Calculated properties

With r2SCAN, we obtain for NaRh2(P2O7)2 (#2) a net magnetization of 0.05 μB per atom. Calculations on Tl2PuO2Cl4 (C2/m) with r²SCAN+rVV10 yield an elastic tensor component C44 of 12.0 GPa, an elastic tensor component C55 of 3.4 GPa, an elastic tensor component C66 of 9.5 GPa, an elastic tensor component C15 of 1.7 GPa, an elastic tensor component C25 of 4.1 GPa and an elastic tensor component C35 of 2.3 GPa. With r2SCAN, we obtain for CoRu6Ga (#123) a net magnetization of 0.00 μB per atom. With r2SCAN, we obtain for a (100) film of VRh8 (about 8 Å thick ({110} on the underlying cubic axes)) a density of states N(E) averaged over approximately E_F ± 0.2 eV of 1.115 states/eV per atom. In the lab, CaH2 (Pnma) shows a volume of 11.98 Å³/atom (diffraction). With LDA, we obtain for CaH2 (#129) an atomic volume of 11.2 A^3/atom. Calculations on LuAlO3 (R-3c) with r2SCAN yield a ΔE(VB1–VB2) of 0.30 eV. With r²SCAN+rVV10 with HSE06 band edges, we obtain for an AlAs(110) (F-43m)/Ba3As14(010) (P21/c) stack a ΔE_v (film relative to the substrate) of -0.33 eV and a ΔE_c (film relative to the substrate) of -0.11 eV. With HSE06, we obtain for CuMg5Cl12 (#12) a computed energy band gap of 2.75 eV.